First-principles data

| formula | space group | system | method | result | experiment |
|---|---|---|---|---|---|
| alpha-Ti | - | (10-10)-plane biaxial strain: -2.4%, cell clamped out of plane | PET-MAD-S 1.6 (machine-learned potential) | E(ε) − E(0) 12.71 meV per atom; average in-plane normal stress (+ tensile, − compressive) -4.895 GPa | - |
| zinc-blende InP | - | external pressure of 1.5 GPa | DFT (PBEsol) | volume 25 Å³/atom | InP (F-43m) at ambient pressure: volume = 25.27 Å³/atom (diffraction) |
| PdRbCsC2 | P-3m1 | - | r²SCAN+rVV10 | crystallographic density D_x 4.23 g/cc; cohesive energy E_c 4.32 eV/atom | - |
| AgYTe2 | P-421m | - | r2SCAN meta-GGA | crystallographic density D_x 6.27 g/cc; E_hull (compound itself excluded from the hull) 4 meV per atom; cohesive energy E_c 3.98 eV/atom | density = 6.45 g/cm³ (tetragonal, AgGdTe2 type, X-ray) |
| ZrBr2Cl | C2/m | - | optB86b-vdW | formation energy from the elements -1.6 eV/atom | - |
| Sr2YH7 | Immm | - | r2SCAN meta-GGA | effective hole mass m_h* along the direction of largest mass 0.36 m_0; DOS effective mass m_d* for holes 0.30 m_0; energy separation to the next band at the valence band maximum 2.03 eV; smallest separation ΔE_min to the next band for near-edge hole states 1.86 eV | - |
| ScVB2 | P21/m | (010) surface, 4.6 Å film | DFT (PBEsol) | surface formation energy 2.9 J m⁻² | - |
| LiNa4Cs | I4/mcm | - | r2SCAN meta-GGA | crystallographic density D_x 1.29 g/cc; E_hull (compound itself excluded from the hull) 63 meV per atom; cohesive energy E_c 1.03 eV/atom; DOS at the Fermi level 0.56 per eV per atom | - |